lanthanum indium oxide (La₂InO₂) (I4/mmm) | r²SCAN | electron density of states mass 1.9 m_e | effective density of conduction states at 300 K 6.6e+19 per cm³ | distance to the next conduction band of its spin 0.15 eV | hole mass 0.24 m_e | hole density of states mass 0.69 m_e | effective density of valence states at 300 K 1.5e+19 per cm³
sodium lithium calcium iodide (NaLiCaI₄) (P4₁22) | an estimate of Ce³⁺'s light (PBEsol ΔSCF and a learned potential's force constants, scaled to measurement) | estimated energy of Ce³⁺'s 5d-4f emission 3.08 eV
intermetallic Pd₄Zn₂GaSn (P4/mmm) | r²SCAN (remark: metallic, and in good metals electrons carry most of the heat) | electronic thermal conductivity by Wiedemann Franz at 300 K (PBEsol) 44 W/(m K) | bulk over shear modulus 4.49 | longitudinal sound speed 4.39 km/s | transverse sound speed 1.82 km/s | mean sound speed 2.06 km/s | Debye temperature 248 K | minimum lattice thermal conductivity 0.73 W/(m K)
scandium hafnium antimonide (ScHf₂Sb) (Cmcm) | r²SCAN | quadrupole coupling size (Sb) 8.53 MHz | highest NQR line (Sb) 2.56 MHz
potassium lithium uranium selenide (K₂Li₂USe₄) (C2/m), temp. 300 K | r²SCAN+rVV10 | cubic forces at classical thermal displacements percent of harmonic 23 | four phonon percent of heat carrying phonons scattering 11 | tunnelling percent of conductivity 5
ScIr₂SiB (I4mm) | r²SCAN | field gradient Vzz (Sc) -3.42 ×10²¹ V/m² | field gradient's asymmetry (Sc) 0.00 | quadrupole coupling size (Sc) 18.2 MHz | highest NQR line (Sc) 3.90 MHz | field gradient Vzz (Si) -1.52 ×10²¹ V/m² | field gradient's asymmetry (Si) 0.00
UHCl₆ (P1̄) | r²SCAN+rVV10 | site moments (U) 1.08 μB
AgBi2F8 (C2/m) | r²SCAN | energy above hull 80 meV/atom | cohesive energy 3.50 eV/atom | density 7.35 g/cm³ | formation energy with spin-orbit coupling -2.075 eV/atom